{"formula": "ordered Cd0.5Hg0.5Te", "sg": "P-4m2", "case": "3:3 superlattice", "xc": "PET-MAD-S 1.6 (machine-learned potential)", "atomic volume [A^3/atom]": 35.4}
{"formula": "LuGaO3", "sg": "P63cm", "xc": "DFT (r2SCAN)", "remark": "signs depend on the cell's orientation", "Pockels coefficient r33 [pm/V]": -0.83, "Pockels coefficient r51 [pm/V]": 0.43, "Pockels coefficient r13 [pm/V]": 0.11}
{"formula": "Ti2Ta3", "sg": "C2/m", "xc": "SevenNet-0 (machine-learned potential)", "bulk modulus [GPa]": 154}
{"formula": "NbSi2C3", "sg": "I-4m2", "xc": "DFT (PBEsol)", "lowest optical phonon frequency at Γ (imaginary shown as negative) [cm^-1]": 160.1, "phonon-limited basal-plane resistivity at room temperature [μΩ·cm]": 73.89, "c-axis electron-phonon resistivity at room temperature [μΩ·cm]": 210.3, "electron-phonon mass enhancement parameter λ": 1.006, "electronic mean free path at room temperature [nm]": 1.981}
{"formula": "CsYP2Se6", "sg": "P312", "xc": "DD-r2SCANH with spin-orbit coupling", "difference between the lowest direct and fundamental band gaps (E_dir − Eg) in DD-r2SCANH [eV]": 0.18}
{"formula": "CaSeBr", "sg": "C2/m", "xc": "r2SCAN+SOC", "energy separation of the spin-split valence bands [meV]": 0.00, "linear spin-splitting coefficient for holes [eV Å]": 0.00, "energy separation of the spin-split conduction bands [meV]": 0.00, "conduction-band spin-splitting coefficient α [eV Å]": 0.00}
{"formula": "Janus SnSeS", "sg": "P3m1", "case": "Se_S defect, Δμ at the growth limit of lowest defect ΔHf", "xc": "r2SCAN+rVV10 with HSE06 band edges", "energy of defect formation with the Fermi level at the gap centre [eV]": 0.01}
{"formula": "Pt5Zn2Ga", "sg": "Pbam", "xc": "DFT (r2SCAN)", "ε″ (interband, 0.5 eV)": 63, "ε″ (interband, 0.75 eV)": 44, "ε″ (interband, 1 eV)": 39, "ε″ (interband, 1.25 eV)": 38, "ε″ (interband, 1.5 eV)": 49, "ε″ (interband, 2 eV)": 27}
{"formula": "Sr3InP3", "sg": "Pnma", "xc": "r2SCAN and r2SCAN+rVV10", "optical permittivity ε_opt": 7.86, "ionic dielectric constant": 8.07, "refractive index": 2.80, "birefringence Δn": 0.138, "reflectance R (hν < Eg)": 0.225, "electronic polarisability [Å³ per formula unit]": 31.8}
{"formula": "ordered W5Ge0.5Si2.5", "sg": "C2", "case": "Cu_Si defect (next to 2 Ge and 8 W), on 1 of 10 sublattice sites", "xc": "hybrid DFT (HSE06)", "density of states N(E) averaged over approximately EF ± 0.4 eV [states/eV per atom]": 0.383}
{"formula": "cesium manganese bromide (CsMnBr3)", "sg": "P63/mmc", "xc": "SCAN", "atomic volume [A^3/atom]": 32.6, "expt.": "volume = 32.76 Å³/atom (diffraction)"}
{"formula": "In2GaAs3", "sg": "I-4m2", "case": "electrons", "xc": "HSE06+SOC", "600 K Seebeck coefficient when doped to 1e+18 carriers per cubic centimeter [μV K⁻¹]": -188, "600 K Seebeck coefficient when doped to 1e+19 carriers per cubic centimeter [μV K⁻¹]": -71}
{"formula": "TaRh5In4", "sg": "P4/mmm", "xc": "DFT (r2SCAN)", "occupation n_5p per In atom": 2.0, "centroid of the occupied In 5p PDOS (EF = 0) [eV]": -4.17}
{"formula": "ZnCoTe3O8", "sg": "C2", "xc": "r2SCAN+U", "largest sphere-integrated spin magnetic moment [Bohr magnetons]": 2.58, "altermagnetic stabilisation energy, min E_other − min EAM [meV per magnetic atom]": -2.6}
{"formula": "RhO2 on β-Ga2O3(010)", "xc": "r2SCAN with HSE06 band edges", "remark": "this method failed its lab check", "Schottky barrier height for electrons [eV]": 1.83, "Schottky barrier height for holes [eV]": 2.36}
{"formula": "Y6Rh5Ag", "sg": "Immm", "xc": "DFT (r2SCAN)", "Drude plasma energy ħΩ_p [eV]": 4.34, "√⟨v_F²⟩ [×10⁵ m/s]": 5.41, "ρ0λ product [×10⁻¹⁶ Ω m²]": 15.4, "min. plasma freq. [eV]": 3.70, "largest intraband plasma frequency [eV]": 4.74, "ρλ product along the best axis [×10⁻¹⁶ Ω m²]": 13.5}
{"formula": "C5H3CdN5O2", "sg": "P21/c", "xc": "r2SCAN+rVV10", "elastic modulus c11 [GPa]": 20.2, "elastic modulus c12 [GPa]": 16.1, "elastic modulus c13 [GPa]": 6.5, "elastic modulus c22 [GPa]": 37.8, "elastic modulus c23 [GPa]": 17.9, "elastic modulus c33 [GPa]": 29.1}
{"formula": "Ni(001)/Ti-terminated PbTiO3(100) interface", "xc": "r2SCAN+rVV10", "remark": "this method failed a lab check: a work of adhesion's change between two substrates", "work of separation W_sep [J m⁻²]": 2.04, "work of adhesion (capped at twice the metal surface energy) [J m⁻²]": 2.04, "θc [degrees]": 107}
{"formula": "Tl2HfSb2O6", "sg": "C2/m", "xc": "r2SCAN+rVV10", "atomic volume [A^3/atom]": 17.4}
{"formula": "Ti5Nb2 (001) surface", "sg": "C2/c", "case": "8.0 Å thick layer", "xc": "DFT (r2SCAN)", "work function Φ [eV]": 3.43}
{"formula": "FePd5", "sg": "Cmmm", "xc": "DFT (r2SCAN)", "theoretical energy band gap [eV]": 0.00}
{"formula": "Hg3CdS2Se2", "sg": "Cmm2", "case": "on the lattice of Hg3PbS2Se2", "xc": "DFT (r2SCAN)", "mean nearest-neighbour distance [Å]": 2.575, "⟨d⟩ from the Cd site to its 4 NNs [Å]": 2.647}
{"formula": "Sc2AsTe", "sg": "R-3m", "xc": "DFT (r2SCAN)", "width of the photon-energy range with hyperbolic dispersion [eV]": 0.36, "average interband contribution to Im(ε) in the 800–2500 nm range": 4.8}
{"formula": "ordered CaAuP0.5Sb0.5", "sg": "P3m1", "case": "under an applied pressure of 1 GPa", "xc": "hybrid DFT (HSE06)", "lowest optical phonon frequency at Γ (imaginary shown as negative) [cm^-1]": 49.68}